Task: estimate the r2SCAN result for Ba4Al3Sn (Pmm2, orthorhombic).
Answer: atomic volume 38.9 A^3/atom

Task: estimate the r2SCAN result for In2Ta2NbSe6 (R32, rhombohedral).
Answer: atomic volume 24.7 A^3/atom

Q: What does r2SCAN+rVV10 give for CaLaPTe (R3m, rhombohedral)?
A: The atomic volume is 29.8 A^3/atom.

Task: estimate the PBEsol result for SrCaMgPAs (Cmc21, orthorhombic).
Answer: atomic volume 25.2 A^3/atom

Q: What does r2SCAN+rVV10 give for Tl2Ge2Te3 (C2/c, monoclinic)?
A: The atomic volume is 31.8 A^3/atom.

Q: What does AM05 give for BaCu2P2 (P4/nmm)?
A: The atomic volume is 17.4 A^3/atom.

Q: What does PET-OMAD-S (machine-learned potential) give for NaAgCdS2 (P3m1)?
A: The atomic volume is 21.2 A^3/atom.

Task: estimate the PBEsol result for CaC2 (calcium acetylide) (I4/mmm, tetragonal) (under 2 GPa pressure).
Answer: atomic volume 15.0 A^3/atom
In experiments on CaC2 (P-1) at ambient pressure, the volume is 16.32 Å³/atom (diffraction).

Task: estimate the HISS+SOC result for NbP2 (C2/m).
Answer: atomic volume 15.6 A^3/atom

Q: What does r2SCAN give for CaLaYCu6 (P6/mmm, hexagonal)?
A: The atomic volume is 19.3 A^3/atom.

Task: estimate the MS-PBEl result for vacancy-ordered double perovskite cesium hexachlorotellurate.
Answer: atomic volume 37.9 A^3/atom
Experimentally, it has a volume of 31.65 Å³/atom (diffraction).

Q: What does r2SCAN give for CuHg2GaS4 (I-42m, tetragonal)?
A: The atomic volume is 22.1 A^3/atom.

Q: What does SevenNet-l3i5 (machine-learned potential) give for KRbCl2F2 (Cmcm)?
A: The atomic volume is 25.0 A^3/atom.

Task: estimate the PBEsol result for In2C3N6 (C2/m) (-1.5% uniaxial strain along [100]).
Answer: atomic volume 11.5 A^3/atom

Task: estimate the rev-vdW-DF2 result for Sn3Si6C (Imm2, orthorhombic) (+1% isotropic strain within the (001) plane).
Answer: atomic volume 22.6 A^3/atom

Q: What does PBEsol give for In4GeS3 (I4/mmm, tetragonal) (ε_[100] = -1%, uniaxial)?
A: The atomic volume is 21.5 A^3/atom.